Simulation summary

Rb3TcO4 [I-42m, No. 121], under uniaxial strain of -2% in the [100] direction by HSE06 → computed band gap 2.2 eV
Li8NpS6 [R-3, No. 148] by HSE06 → computed band gap 3.0 eV
hafnium nitride bromide (HfNBr) [P4/nmm, No. 129] by HSE06 → computed band gap 3.3 eV
MgCo2Ge2 [I4/mmm] by HSE06 → computed band gap 0.0 eV
NiRh2 [Immm, No. 71], in the unit cell of IrRh2 by LDA+SOC → computed band gap 0.0 eV
Na2VO(SO4)2 [P212121, No. 19] by HSE06 → computed band gap 4.2 eV
Ta2HfMoP4 [P3m1, No. 156], in the unit cell of Ta2NbMoP4 by PBEsol → computed band gap 0.0 eV
CaAgScSe3 [P21/m, No. 11] by HSE06 → computed band gap 1.3 eV
LaMnSnO5 [Pc, No. 7] by r2SCAN+U → computed band gap 1.2 eV
C7H5NO5 [P-1, No. 2], (100) in-plane biaxial strain of +1.6%, no out-of-plane cell relaxation by rVV10 → computed band gap 2.4 eV
InSb0.978N0.022 [F-43m, No. 216], random mixed crystal by HSE06 → computed band gap 0.1 eV
InGa5BSb7 [R3m] by GAM → computed band gap 0.0 eV
RbMgAuTe2 [Cmme, No. 67] by DD-r2SCANH → computed band gap 3.3 eV
Mg2CdZnO4 [P-4m2, No. 115], at 6 gigapascals by SCAN0 → computed band gap 4.0 eV
LaAuZn [P63/mmc, No. 194] by r2SCAN → computed band gap 0.0 eV
Sc2Zr3Co2 [C2/m, No. 12], at 1.5 gigapascals by N12 → computed band gap 0.0 eV
BaCuTaSe4 [P21/m, No. 11] by HSE06 → computed band gap 1.7 eV
CuSn4 [P4/nbm, No. 125] by HSEsol → computed band gap 0.0 eV
Ba2TlVO6 [I4/m, No. 87], in the unit cell of Ba2TlNbO6 by HSE06 (remark: doubtful) → computed band gap 2.1 eV
SrFeAl3 [Pm-3m] by r2SCAN → computed band gap 0.0 eV
L21 Co2FeGe by revTPSS → computed band gap 0.0 eV
InTiVI6 [C2, No. 5] by HSE06 → computed band gap 1.4 eV
cubic barium yttrium tantalate by HSE06 → computed band gap 5.0 eV [experiment: band gap = 4.6 eV (powder, diffuse reflectance)]
BaCrCdH6 [P-6m2, No. 187] by HSE06 → computed band gap 0.0 eV